Values from experiment

## FePO4 (P21/c, 24 atoms per cell, 295 K, diffraction)
Experimental results
cell volume: 328.5 Å³, or 13.69 Å³ per atom

## C10H9ClO3 (P-1, 46 atoms per cell, 173 K, diffraction)
Experimental results
cell volume: 467.4 Å³, or 10.16 Å³ per atom

## Zr5Sb3Si (Mn5Si3 type, Si-filled, P63/mcm, 18 atoms per cell)
Experimental results
cell volume: 368.4 Å³, or 20.46 Å³ per atom

## NaH6C2PO3Se (P21/c, 56 atoms per cell, 233 K, diffraction)
Experimental results
cell volume: 681.6 Å³, or 12.17 Å³ per atom

## Ti3Ir (A15, Pm-3n, Z = 2)
Experimental results
cell volume: 125 Å³, or 15.62 Å³ per atom

## GdZn (Pm-3m, Z = 1, diffraction)
Experimental results
cell volume: 47.36 Å³, or 23.68 Å³ per atom

## V3Si (cubic, Pm-3n, 8 atoms per cell, single crystal, 293 K, plastically deformed under 10%, 24.6 at% Si, Kossel X-ray diffraction)
Experimental results
cell volume: 105.6 Å³, or 13.20 Å³ per atom

## KMnF3 (cubic perovskite, Pm-3m, Z = 1, 298 K)
Experimental results
cell volume: 73.51 Å³, or 14.70 Å³ per atom

## GaN (3C, F-43m, Z = 4, 298 K)
Experimental results
cell volume: 92.35 Å³, or 11.54 Å³ per atom

## HoZn (Pm-3m, Z = 1, diffraction)
Experimental results
cell volume: 44.66 Å³, or 22.33 Å³ per atom

## Mg3Sb2 (P-3m1, 5 atoms per cell, 300 K, synchrotron powder XRD)
Experimental results
cell volume: 130.4 Å³, or 26.09 Å³ per atom

## KP2H3O6 (P21/c, 48 atoms per cell, 100 K, diffraction)
Experimental results
cell volume: 604.2 Å³, or 12.59 Å³ per atom